Computed values

Within r2SCAN+D3(BJ), trigonal TiSnS3Se in P3m1 is found to have an a of 3.583 Å and a c-axis lattice parameter of 23.83 Å.

LiPaF6 in Fm-3m (gap: own, wavelength: 589, thickness: 500) was studied in r²SCAN, where its Δn at 589 nm equals 0.000 and its Abbe number equals 40.0.

In the lab, CaCd2P2 (P-3m1) shows a = 4.277, c = 7.031 Å (diffraction) and a density of 4.87 g/cm³ (CaAl2Si2 type, X-ray density, X-ray diffraction). Within GGA-PBEsol, CaCd2P2 in P-3m1 is found to have an a of 4.252 Å, a c-axis lattice parameter of 6.930 Å, a mass per unit volume of 5.002 g/cm^3 and a mean nearest-neighbour distance of 2.672 Å.

B2 IrAl (pressure: 10 GPa) was studied in MS2, where its ⟨vF⟩ equals 5.087 10⁵ m/s.

Within GGA-PBEsol, hexagonal TiMoCu2 in P-6m2 is found to have a wavenumber of the lowest-lying optical phonon at the Brillouin zone centre (negative if imaginary) of 77.43 cm-1.

Within r2SCAN+rVV10, TiBeGe in P4/nmm is found to have a magnetic moment of 0.00 μB per atom.

Within r2SCAN+rVV10, Ba2PbO3 in P321 is found to have a mass per unit volume of 7.21 g/cm^3, an energy relative to competing phases of 108 meV/atom and a crystal binding energy relative to isolated atoms of 4.94 eV atom⁻¹.

Within r²SCAN, orthorhombic Y2Co2Al in Immm is found to have a magnetic moment of 0.46 μB per atom.

Within PBEsol+D3(BJ), tetragonal Na2Li in I4/mcm is found to have an electronic density of states near the Fermi level (within about 0.2 eV) of 0.467 states/eV per atom.

cubic BaSrZr2O6 in Fm-3m (pressure: 8 GPa) was studied in PET-OMAD-S (machine-learned potential), where its V/N equals 13.7 A^3/atom.

rhombohedral TaSiB2 in R-3m (using the TaSiC2 cell parameters) was studied in GGA-PBEsol, where its mean nearest-neighbour distance equals 2.098 Å and its mean B-site bond distance (CN = 6) equals 2.134 Å.

Within optB88-vdW, an ultrathin sheet of rhombohedral Sb2Te3 in R-3m (3 monolayers) is found to have a cleavage energy of 0.40 J/m^2.

Within GGA-PBE, a neutral In interstitial in In5P2As3 in Imm2 (30-atom cell, from the pure elements) (remark: doubtful) is found to have a defect formation energy of 2.56 eV.

tetragonal TlCdBrF2 in P4mm was studied in the Bethe-Salpeter equation (on r2SCAN's bands), where its total oscillator strength of the lowest bright exciton equals 3.02 per nm³, its exciton singlet–triplet splitting equals 165.2 meV, its S1 exciton binding energy (BSE) equals 0.853 eV and its energy of the first bright exciton relative to the lowest singlet exciton equals 0.000 meV.

Within r2SCAN+rVV10, for the best-conducting or the mean polarisation, orthorhombic Tl2Te3Br in Cmcm is found to have an energy of the lowest-lying plasmon mode for the most conducting or the mean polarization of 3.02 eV.

Within SevenNet-l3i5 (machine-learned potential), cubic ZrPtGe in F-43m is found to have a wavenumber of the lowest-lying optical phonon at the Brillouin zone centre (negative if imaginary) of 169.6 cm-1.